First-principles data

Within r²SCAN, Ag5MgCa4 (P4/mmm) is found to have a calculated band gap of 0.00 eV.

Au2BaGeSeS3 (P1) was studied in r²SCAN+rVV10, where its calculated band gap equals 0.97 eV.

CoLi2GeO4 (Pc) was studied in HSE06, where its calculated band gap equals 4.01 eV.

GdEuLiS3 (C2/m) was studied in HSE06, where its calculated band gap equals 0.79 eV.

TiTeSe4 (Imma) was studied in r²SCAN+rVV10, where its calculated band gap equals 0.16 eV.

Be4SO3 (Amm2) was studied in M08-HX, where its calculated band gap equals 6.64 eV.

Within HSE06, Ce2AuS4 (C2/m) is found to have a calculated band gap of 1.08 eV.

La5AsS5 (C2/m) was studied in r²SCAN+rVV10, where its calculated band gap equals 0.00 eV.

AlNi4Hf (F-43m) was studied in r²SCAN, where its calculated band gap equals 0.00 eV.

C18H28CoN14O2S2 (P-1) was studied in HSE06, where its calculated band gap equals 3.90 eV.

Within r²SCAN+rVV10, C6H8N2O2 (P-1) is found to have a calculated band gap of 3.64 eV.

InZr4 (I4/m) was studied in r²SCAN+SOC, where its calculated band gap equals 0.00 eV.

Within HSE06, Ba8Bi10O27 (R-3) is found to have a calculated band gap of 0.00 eV.

Within r²SCAN+rVV10, the (010) surface of WInO4 (Cmmm) (3.5 Å film) is found to have a calculated band gap of 0.00 eV.

BiTm2Tl3Se6 (C2/m) was studied in HSE06 (remark: 4f levels left out), where its calculated band gap equals 1.08 eV.

CrNb3Hf2N6 (P3m1) was studied in GGA-PBEsol, where its calculated band gap equals 0.00 eV.

Within HSE06, Y3Ba7O2 (Cmmm) is found to have a calculated band gap of 0.00 eV.

NpLaNa2O6 (P21/c) was studied in HSE06, where its calculated band gap equals 3.14 eV.

In the lab, ScLaO3 (Pnma) shows a band gap of 6.0 eV (onset of optical conductivity). Within HSE06, perovskite ScLaO3 is found to have a calculated band gap of 5.85 eV.

Within HSE06+D3, Ga12PoS11 (P3m1) is found to have a calculated band gap of 0.00 eV.

Within r²SCAN, cubic perovskite ZnAgF3 is found to have a calculated band gap of 2.04 eV.

In the lab, AgCuZnSnSe4 (alloy, I-4) shows a band gap of 1.12 eV (film). Within r²SCAN, AgCuZnSnSe4 (I-4) is found to have a calculated band gap of 0.10 eV.

NaCu2TeCl8 (P-1) was studied in HSE06, where its calculated band gap equals 0.82 eV.

Within rSCAN, Ta3B2 (P4/mbm) (biaxial ε_∥ = -4.5%, (110) plane) is found to have a calculated band gap of 0.00 eV.